DFT results

According to r2SCAN+rVV10, ScSnTe (space group P4/nmm) has a ρλ along the worst axis of 38.1 ×10⁻¹⁶ Ω m².
According to r2SCAN, NiCuSn2 (space group P-3m1) has an optical absorption per unit volume of a small spherical particle in water between 400 and 700 nm of 14 μm²/μm³ and an optical absorption per unit volume of a small spherical particle in water between 700 and 1350 nm of 4.6 μm²/μm³.
According to r2SCAN, monoclinic IrP4 (space group P21/c) has a real part of the dielectric function at 633 nm of 9.3 and a dielectric loss factor ε″ at 633 nm wavelength of 8.8.
At the PBEsol level, CuAgMnSnSe4 (space group I-4) (on the lattice of CuAgHgSnSe4) shows a DOS within ~0.2 eV of EF of 0.192 states/eV per atom, a degree of spin polarisation around EF of 13.36 % and a largest atomic spin magnetic moment of 4.170 μ_B.
At the r2SCAN level, orthorhombic ZrSi2CGe2 (space group Imm2) (biaxial ε∥ = -3%, (100) plane) shows a lowest zone-centre optic mode frequency (negative when imaginary) of 47.64 cm^-1.
According to r2SCAN+U+rVV10, trigonal CsNiRhBr6 (space group P312) has an E_VBM − E_VBM(opposite spin) of 0.00 eV and an E_CBM(opposite spin) − E_CBM of 0.02 eV.
At the r2SCAN+rVV10 level, NaTlPuCl6 (space group P-31c) shows an average volume per atom of 30.9 Å³/atom.
At the HSE06 with r2SCAN's spin-orbit shift level, 1L-ScOBr/1L-MoxW1−xS2 (x = 0.25) shows a computed bandgap of the bottom layer of 2.05 eV and a computed bandgap of the top layer of 4.83 eV.
According to PBEsol, tetragonal RbKMgH4 (space group I4mm) (external pressure of 10 GPa) has a lowest zone-centre optic mode frequency (negative when imaginary) of 115.0 cm^-1, an average high-frequency dielectric constant of 3.595, a polarization-averaged long-wavelength refractive index of 1.896 and a birefringence n∥ − n⊥ relative to the optic axis of -0.022.
According to r2SCAN, the (107) surface of Ba3Au4Al4 (space group Immm) has a specific surface energy of 0.69 J/m^2.
At the r2SCAN level, orthorhombic Pd3Se (space group Cmcm) shows an electric field gradient Vzz at Se of 0.65 ×10²¹ V/m² and an asymmetry parameter η of the Se EFG tensor of 0.18.
According to r2SCAN shifted to the HSE06 gap, tetragonal BaLa2ZnS5 (space group I4/mcm) has a long-wavelength refractive index of 2.48, a high-frequency dielectric constant ε∞ of 6.13, a refractive index at 589 nm of 2.62, an optical anisotropy Δn in the long-wavelength limit of 0.029, a double refraction for 589 nm light of 0.042 and a lowest photon energy with direct absorption coefficient α_dir ≥ 1 μm⁻¹ of 3.15 eV.
According to r2SCAN, monoclinic Ga4SnSe7 (space group Pc) has an electronic band gap at the r2SCAN level without SOC of 2.16 eV. When it is measured, the band gap is 2.55 eV.
At the r2SCAN level, trigonal Rb2SeO3 (space group P321) shows an electron DOS effective mass of 2.5 m_e, an effective conduction band density of states (300 K) of 9.7e+19 cm⁻³, a ΔE to next CB of 0.50 eV, a hole effective mass of 5.7 m_e, a hole DOS mass mdh of 4.9 m_e and an effective density of states at the valence band edge at 300 K of 2.7e+20 cm⁻³.
At the r2SCAN+rVV10 level, a film of Hf5Ge3(10-10) on AgInS2(110) (remark: this method failed a lab check: work of separation) shows an ideal work of separation of 2.73 J/m^2.
At the r2SCAN level, tetragonal RbNaZn2F6 (space group P4/mmm) shows an electron DOS effective mass of 0.46 m_e, an effective conduction band density of states (300 K) of 7.8e+18 cm⁻³, a ΔE to next CB of 2.56 eV, a hole effective mass of 1.3 m_e, a hole DOS mass mdh of 5.4 m_e and an effective density of states at the valence band edge at 300 K of 3.1e+20 cm⁻³.
At the r2SCAN+rVV10 level, hexagonal TlBi2 (space group P6/mmm) shows a modulus of rigidity (G) of 12 GPa and a Young's modulus (Y) of 33 GPa.
According to r2SCAN, orthorhombic Ba2PdAuIn4 (space group Amm2) has a DOS(EF) of 0.52 per eV per atom.
According to r2SCAN, cristobalite-like GeSe2 (space group I-42d) has a temperature coefficient of the conduction band edge at 300 K (fixed lattice) of -0.51 meV/K, a CBM ZPR (fixed lattice) of -70 meV and a CBM renormalization at 300 K without thermal expansion of -180 meV.
At the r2SCAN+U+rVV10 level, HgCrBr3 (space group R-3) shows a convex hull distance ΔE_hull of 82 meV atom⁻¹, a crystal density of 5.32 g/cm^3 and a formation enthalpy with spin-orbit coupling of -0.695 eV atom⁻¹.
At the r2SCAN level, orthorhombic Sc2HfP (space group Cmcm) shows an optical absorption per unit volume of a small spherical particle in water between 400 and 700 nm of 17 μm²/μm³ and an optical absorption per unit volume of a small spherical particle in water between 700 and 1350 nm of 6.1 μm²/μm³.
According to r2SCAN shifted to the HSE06 gap, monoclinic ThTeO5 (space group C2/c) has a refractive index nb at 589 nm of 1.91, a refractive index at 589 nm for light polarized along c of 1.91 and a n(589 nm) for E ⊥ bc of 2.00.
At the r2SCAN with HSE06 band edges level, an O interstitial (O_i) in brannerite-type CdV2O6 (space group C2/m) (at the allowed chemical potentials that minimize its formation energy) shows a formation energy at the VBM for charge state +1 of 1.20 eV, a formation energy at the VBM for charge state 0 of 2.49 eV, a formation energy at the VBM for charge state -1 of 6.03 eV and a formation energy at the VBM for charge state -2 of 7.95 eV.
According to r2SCAN, orthorhombic YSc2Cu4Ge4 (space group Immm) has an electric field gradient Vzz at Cu of -1.14 ×10²¹ V/m², an asymmetry parameter η of the Cu EFG tensor of 0.82, an absolute value of eQV_zz/h at the copper nucleus of 6.08 MHz and a highest nuclear quadrupole resonance frequency of copper of 3.37 MHz.
At the r2SCAN level, Hf2InC MAX phase shows an E_form of -0.87 eV atom⁻¹.
At the r2SCAN+U level, trigonal KCdUCl6 (space group P-31c) shows a mean K Bader volume of 22.7 Å^3, a mean Cd Bader volume of 16.0 Å^3, a mean U Bader volume of 22.0 Å^3 and a mean Cl Bader volume of 36.0 Å^3.
At the r2SCAN level, orthorhombic Li2C2 (space group Immm) shows a maximum polar-mode LO frequency ωLO of 542 cm^-1.
According to r2SCAN + spin-orbit coupling, n-type conduction in hexagonal K6MgO4 (space group P63mc) has a Seebeck coefficient at 300 K and a carrier concentration of 1e+18 cm⁻³ of -421 μV/K, a Seebeck coefficient at 300 K and a carrier concentration of 1e+19 cm⁻³ of -230 μV/K, a Seebeck coefficient at 300 K and a carrier concentration of 1e+20 cm⁻³ of -79 μV/K and a Seebeck coefficient at 300 K and a carrier concentration of 1e+21 cm⁻³ of -16 μV/K.
According to r2SCAN+rVV10, non-crystalline Si50C36N14 (2.302 g/cm3) (remark: a learned potential made the glass; this method failed its lab check; its conductivities tend to be low) has a thermal conductivity at 600 K from Allen-Feldman theory of 1.13 W/(m·K).
At the r2SCAN+rVV10 level, orthorhombic GeTiO4 (space group Cmmm) shows an average volume per atom of 9.9 Å³/atom.
At the PET-OMAD-S (machine-learned potential) level, orthorhombic HfRhPt (space group Imm2) shows a lowest zone-centre optic mode frequency (negative when imaginary) of 100.0 cm^-1.
At the HSE06 level, UPt2Al3 (space group P6/mmm) (remark: not the ground state; doubtful) shows an E_form of -1.08 eV atom⁻¹.